Computed values

D022 TiAl3, [001] axis strained uniaxially by +0.8%
functional: DFT (PBEsol)
lowest zone-center optical phonon frequency (negative if imaginary): 199.0 cm-1
phonon resistivity ρph perpendicular to c at T = 300 K: 9.448 μΩ-cm
phonon contribution to the c-axis resistivity at 300 K: 10.48 μΩ-cm
electron-phonon coupling strength λ: 0.159
electron mean free path λ (300 K): 15.73 nm
experiment: TiAl3 (I4/mmm): resistivity = 20 μΩ cm (film, approximate value)

NaCl-type LiI, [001] axis strained uniaxially by +1%
functional: DFT (PBE)
lowest zone-center optical phonon frequency (negative if imaginary): 78.72 cm-1

hexagonal Zr2TiN (P63/mmc, #194)
functional: DFT (PBEsol)
lowest zone-center optical phonon frequency (negative if imaginary): 49.78 cm-1

half-Heusler LiAlSi
functional: DFT-LDA
lowest zone-center optical phonon frequency (negative if imaginary): 366.3 cm-1

ScInAl2O6 (R3)
functional: DFT (PBEsol)
lowest zone-center optical phonon frequency (negative if imaginary): 169.5 cm-1

cubic InB3N4 (P-43m, #215)
functional: r2SCAN meta-GGA
lowest zone-center optical phonon frequency (negative if imaginary): 278.2 cm-1

tetragonal Mg2HgSeTe2 (I-4m2, #119)
functional: PET-OMAD-S (machine-learned potential)
lowest zone-center optical phonon frequency (negative if imaginary): 22.54 cm-1

tetragonal TiCuAl2 (P4/mmm, #123)
functional: r2SCAN meta-GGA
lowest zone-center optical phonon frequency (negative if imaginary): 161.5 cm-1
phonon resistivity ρph perpendicular to c at T = 300 K: 14.23 μΩ-cm
phonon contribution to the c-axis resistivity at 300 K: 24.09 μΩ-cm
electron-phonon coupling strength λ: 0.337
electron mean free path λ (300 K): 7.762 nm

tetragonal HfRuNiSi2 (I-4m2, #119)
functional: DFT (PBEsol)
lowest zone-center optical phonon frequency (negative if imaginary): 116.4 cm-1
phonon resistivity ρph perpendicular to c at T = 300 K: 25.85 μΩ-cm
phonon contribution to the c-axis resistivity at 300 K: 13.77 μΩ-cm
electron-phonon coupling strength λ: 0.359
electron mean free path λ (300 K): 6.710 nm

monoclinic Sn2GeSi3N8 (Pm, #6)
functional: SevenNet-0 (machine-learned potential)
lowest zone-center optical phonon frequency (negative if imaginary): 75.16 cm-1

sphalerite (ZnS), [111] axis strained uniaxially by -2.4%
functional: DFT (PBEsol)
lowest zone-center optical phonon frequency (negative if imaginary): 285.9 cm-1
average lattice thermal conductivity at 300 K: 44.14 W m-1 K-1
κL perpendicular to c at 300 K: 45.30 W m-1 K-1
c-axis κ_lat at 300 K: 41.82 W m-1 K-1
Tr(κL)/3 at 300 K with zero isotopic mass variance: 51.59 W m-1 K-1
experiment: ZnS (cubic, F-43m): thermal conductivity = 27 W/(m K) (single crystal, undoped); unstrained ZnS (F-43m): thermal conductivity = 27 W/(m K) (300 K)

rhombohedral Ca2N (R-3m, #166), +1.5% (0001) biaxial strain, out-of-plane dimension fixed
functional: DFT (PBEsol)
lowest zone-center optical phonon frequency (negative if imaginary): 165.9 cm-1

trigonal Ta2VNbC2 (P3m1, #156)
functional: DFT (PBEsol)
lowest zone-center optical phonon frequency (negative if imaginary): 80.54 cm-1
phonon resistivity ρph perpendicular to c at T = 300 K: 30.88 μΩ-cm
phonon contribution to the c-axis resistivity at 300 K: 29.39 μΩ-cm
electron-phonon coupling strength λ: 0.172
electron mean free path λ (300 K): 12.65 nm

MoSi2-type Ti2Pd, -1.5% isotropic strain within the (001) plane
functional: MACE-MPA-0 (machine-learned potential)
lowest zone-center optical phonon frequency (negative if imaginary): 150.2 cm-1

orthorhombic MgHf2O5 (Cmcm, #63)
functional: SevenNet-0 (machine-learned potential)
lowest zone-center optical phonon frequency (negative if imaginary): 62.33 cm-1

half-Heusler TaRuSb, using the ZrRuSb cell parameters
functional: DFT-LDA
lowest zone-center optical phonon frequency (negative if imaginary): 142.0 cm-1

trigonal NbMoCSi (P3m1, #156)
functional: MACE-MPA-0 (machine-learned potential)
lowest zone-center optical phonon frequency (negative if imaginary): 119.0 cm-1

hexagonal ordered Hf0.75Zr0.25N (P-6m2, #187)
functional: PET-OMAD-S (machine-learned potential)
lowest zone-center optical phonon frequency (negative if imaginary): 90.19 cm-1

trigonal Ta3VC2 (P3m1, #156)
functional: PET-MAD-S 1.6 (machine-learned potential)
lowest zone-center optical phonon frequency (negative if imaginary): 54.14 cm-1

tetragonal ScInAl2N4 (P4mm, #99)
functional: DFT (PBEsol)
lowest zone-center optical phonon frequency (negative if imaginary): 52.95 cm-1

trigonal Zr2TaC2N (P-3m1, #164)
functional: r2SCAN meta-GGA
lowest zone-center optical phonon frequency (negative if imaginary): 128.2 cm-1

hexagonal Ta2RuN3 (P-62m, #189)
functional: MACE-MPA-0 (machine-learned potential)
lowest zone-center optical phonon frequency (negative if imaginary): -42.87 cm-1

rhombohedral CdCN2 (R-3m, #166), at 5 GPa
functional: DFT (PBEsol)
lowest zone-center optical phonon frequency (negative if imaginary): 219.7 cm-1
average lattice thermal conductivity at 300 K: 9.005 W m-1 K-1
κL perpendicular to c at 300 K: 8.380 W m-1 K-1
Tr(κL)/3 at 300 K with zero isotopic mass variance: 9.099 W m-1 K-1

CaF2-type NiSi2, at 6 GPa
functional: DFT-LDA
lowest zone-center optical phonon frequency (negative if imaginary): 335.6 cm-1

hcp Hf (P63/mmc, #194)
functional: r2SCAN meta-GGA
lowest zone-center optical phonon frequency (negative if imaginary): 87.74 cm-1

rock-salt TiC, +1.6% (110) biaxial strain, out-of-plane dimension fixed
functional: MEAM (force field)
lowest zone-center optical phonon frequency (negative if imaginary): 685.1 cm-1

orthorhombic B3NP2 (Imm2, #44)
functional: PET-OMat-S (machine-learned potential)
lowest zone-center optical phonon frequency (negative if imaginary): 303.1 cm-1

hexagonal SrSi2 (P6/mmm, #191)
functional: MACE-MPA-0 (machine-learned potential)
lowest zone-center optical phonon frequency (negative if imaginary): -88.47 cm-1

RhAl3 (Pm-3m), -1% uniaxial strain along [111]
functional: PET-OMat-S (machine-learned potential)
lowest zone-center optical phonon frequency (negative if imaginary): 120.8 cm-1

tetragonal HfTaCN (P4/mmm, #123), using the TiTaCN cell parameters
functional: MACE-MPA-0 (machine-learned potential)
lowest zone-center optical phonon frequency (negative if imaginary): 140.8 cm-1

rhombohedral AgNO3 (R-3c, #167)
functional: DFT (PBEsol)
lowest zone-center optical phonon frequency (negative if imaginary): 17.96 cm-1

cubic Ti2RuAl (Fm-3m, #225)
functional: DFT (PBEsol)
lowest zone-center optical phonon frequency (negative if imaginary): 140.9 cm-1